We ran r2SCAN+rVV10 on a-SiO2–B2O3–GeO2–SrO (60.5 mol% SiO2, 16.3 mol% B2O3, 14 mol% GeO2, 9.3 mol% SrO) (remark: a learned potential made the glass; this method failed its lab check; its conductivities tend to be low) and found that its vibrational thermal conductivity at 600 K in the Allen–Feldman model is 0.800 W/(m·K).
When orthorhombic AuKS [Pnma, no. 62] is calculated with r2SCAN+rVV10, the ΔE_f is -0.82 eV/atom.
We ran r2SCAN meta-GGA on tetragonal Sn3GaPd4Y2 [P-4m2, no. 115] and found that its minimum Pd–Sn interatomic distance is 2.56 angstrom, its minimum Pd–Ga interatomic distance is 2.60 angstrom and its minimum Y–Pd interatomic distance is 3.33 angstrom.
When Sc2RuSn [P4/mmm] is calculated with r2SCAN meta-GGA, the Ru quadrupolar coupling constant C_Q (absolute value) is 125 MHz, the highest nuclear quadrupole resonance frequency of ruthenium is 37.5 MHz, the zz component of the Sn electric-field-gradient tensor in its principal axis system is -13.0 ×10²¹ V/m² and the EFG asymmetry (Sn) is 0.00.
We ran an estimate of Ce³⁺'s light (r2SCAN+U ΔSCF and a learned potential's force constants) on pyrochlore Hf2La2O7 and found that its estimated Ce³⁺ Stokes shift is 0.15 eV and its estimated bandwidth of each component of the Ce³⁺ emission doublet at room temperature is 155 meV.
We ran PBEsol+DMFT on cubic Ni7Mn [Fm-3m, no. 225] (at 8 GPa) and found that its largest persistent d-electron local moment in the paramagnet is 3.437 μ_B and its maximum equal-time d-shell moment is 3.614 μ_B.
When tetragonal Mg3P2 [P42/nmc, no. 137] is calculated with r2SCAN meta-GGA, the electron DOS effective mass is 0.34 m_e, the 300 K effective density of conduction-band states N_C is 4.9e+18 cm⁻³, the E_CB2 − E_CB1 is 0.14 eV, the hole effective mass is 1.2 m_e, the m_dh* is 3.9 m_e and the N_v at room temperature is 2e+20 cm⁻³.
When orthorhombic BiLa4SbN [Cmcm, no. 63] is calculated with r2SCAN+rVV10, the Sb quadrupolar coupling constant C_Q (absolute value) is 73.0 MHz, the highest nuclear quadrupole resonance frequency of antimony is 21.1 MHz, the zz component of the N electric-field-gradient tensor in its principal axis system is 2.06 ×10²¹ V/m², the EFG asymmetry (N) is 0.08, the N quadrupolar coupling constant C_Q (absolute value) is 1.02 MHz and the highest nuclear quadrupole resonance frequency of nitrogen is 0.782 MHz.
We ran r2SCAN meta-GGA on hexagonal BeNaAs [P63/mmc, no. 194] (at 300 K) and found that its κ_L,a is 14 W/(m·K), its LTC along the b-axis is 14 W/(m·K) and its lattice thermal conductivity along the c axis is 3.0 W/(m·K).
When Tl3BiPu2Te6 [C2/m] is calculated with r2SCAN+rVV10, the electron DOS effective mass is 7.0 m_e, the 300 K effective density of conduction-band states N_C is 4.6e+20 cm⁻³, the energy separation to the next conduction band of the same spin is 0.01 eV, the hole effective mass is 0.69 m_e, the m_dh* is 0.65 m_e and the N_v at room temperature is 1.3e+19 cm⁻³.
When rhombohedral Cd3GeCl8 [R-3m, no. 166] is calculated with r2SCAN+rVV10, the in-plane (ab) hole effective mass is 2.7 m_e and the m_h* along c is 3.3 m_e.
We ran HISS on trigonal Ta2SrBa3O9 [P-3m1, no. 164] (+2.4% biaxial strain in the (10-10) plane) and found that its min. optical phonon freq. at Γ (imag. as negative) is -87.03 cm-1.
When hexagonal TlRhLa [P-62m, no. 189] is calculated with r2SCAN meta-GGA, the occupation n_5d per La atom is 2.1, the centre of gravity of the occupied La 5d states with respect to the Fermi energy is -2.27 eV, the occupation n_4f per La atom is 0.2, the centre of gravity of the occupied La 4f states with respect to the Fermi energy is -1.54 eV, the occupation n_4d per Rh atom is 8.4 and the centre of gravity of the occupied Rh 4d states with respect to the Fermi energy is -2.00 eV.
We ran r2SCAN meta-GGA on rock salt GaN and found that its mean atomic volume is 9.4 Å³/atom. Experiment gives GaN (P63mc) a volume of 11.52 Å³/atom (diffraction).
When tetragonal Pt2Pd2Ca2As3 [I-4m2, no. 119] is calculated with r2SCAN meta-GGA, the spectral reflectance R(λ) at 450 nm is 44 %, the spectral reflectance R(λ) at 550 nm is 45 %, the spectral reflectance R(λ) at 633 nm is 49 % and the spectral reflectance R(λ) at 650 nm is 49 %.
We ran HSE06 hybrid DFT on CsCePdCl6 [C2] and found that its calculated minimum direct band gap is 2.77 eV.
We ran r2SCAN+rVV10 on C14H12CoN4O2 [C2/c] and found that its mean Co Bader volume is 11.9 Å3, its mean C Bader volume is 9.5 Å3, its mean O Bader volume is 19.4 Å3, its mean N Bader volume is 16.3 Å3 and its mean H Bader volume is 6.2 Å3.
We ran r2SCAN meta-GGA on cubic InRh2Sc [Fm-3m, no. 225] and found that its N(E_F) is 0.16 per eV per atom.
When trigonal Co2CuLa3O9 [P-3c1, no. 165] is calculated with HSE06 hybrid DFT, the calculated minimum direct band gap is 1.41 eV.
We ran r2SCAN+rVV10 on 1T-PdS2 and found that its 4d-projected local density of states at the Fermi level per eV per palladium atom is 0.24 and its 3p-projected local density of states at the Fermi level per eV per sulfur atom is 0.25.
We ran r2SCAN meta-GGA on monoclinic In3Mg9Ba [C2/m, no. 12] and found that its CIE L* is 90, its CIELAB a* is 0.00, its CIELAB yellow-blue coordinate b* is 0.00 and its chroma C* is 0.00.
When trigonal BTe [P-3m1, no. 164] is calculated with r2SCAN+rVV10, the mean atomic volume is 21.1 Å³/atom.
We ran r2SCAN+SOC on holes in Ag2CdSiS4 [Pmn21] and found that its (S²σ/τ)_max at room temperature is 6.2 ×10¹⁰ W/(m K² s), its (S²σ/τ)_max at T = 600 K is 18 ×10¹⁰ W/(m K² s) and its (S²σ/τ)_max at T = 900 K is 26 ×10¹⁰ W/(m K² s).
When monoclinic AgKRbBr3 [P21/m, no. 11] is calculated with r2SCAN+rVV10, the b-axis hole mass m_h,b is 1.7 m_e, the m*_h (∥ [101]) is 6.1 m_e and the hole mass 3° off [10−1] is 47 m_e.
When rhombohedral Sc8Ge3PS4 [R-3m, no. 166] is calculated with r2SCAN meta-GGA, the C_abs/V of a small sphere in water (400–700 nm) is 17 μm²/μm³ and the C_abs/V of a small sphere in water (700–1350 nm) is 6.2 μm²/μm³.
When rhombohedral MnZrB2O6 [R-3, no. 148] (at 600 K) is calculated with r2SCAN+U, the median mean free path Λ of thermal energy carriers is 8.9 nm, the thermal-conductivity-weighted median phonon group velocity is 3.4 km/s and the median τ of heat-carrying phonons is 2.4 ps.
When cubic In2Ca6N [Fm-3m, no. 225] is calculated with r2SCAN meta-GGA, the r.m.s. Fermi speed is 4.06 ×10⁵ m/s.
We ran r2SCAN meta-GGA on orthorhombic PtPb2CaO6 [Cmmm, no. 65] and found that its interband contribution to ε_2 at 0.5 eV is 2.4, its interband contribution to ε_2 at 0.75 eV is 4.7, its interband contribution to ε_2 at 1 eV is 6.4, its interband contribution to ε_2 at 1.25 eV is 6.3, its interband contribution to ε_2 at 1.5 eV is 4.9 and its interband contribution to ε_2 at 2 eV is 4.6.
We ran r2SCAN+rVV10 on triclinic C20H20S2 [P-1, no. 2] and found that its elastic constant C45 is 5.9 GPa, its elastic constant C46 is -4.7 GPa and its elastic constant C56 is -5.2 GPa.
When orthorhombic SrLiN [Pnma, no. 62] is calculated with r2SCAN shifted to the HSE06 gap, the calculated absorption onset energy minus bandgap is 0.52 eV, the absorption threshold for vertical transitions at α = 10 μm⁻¹ is 2.94 eV, the coefficient of direct absorption for 589 nm light is 0.49 per μm and the maximum theoretical PV efficiency for a 0.5-micrometer-thick absorber (direct absorption only) is 13.9 %.
When tetragonal GaInPd2Ba [P4/nmm, no. 129] is calculated with r2SCAN meta-GGA, the N(E_F) is 0.55 per eV per atom.
When cubic Al2Ni6Y3 [Im-3m, no. 229] is calculated with r2SCAN meta-GGA, the N(E_F) is 0.55 per eV per atom.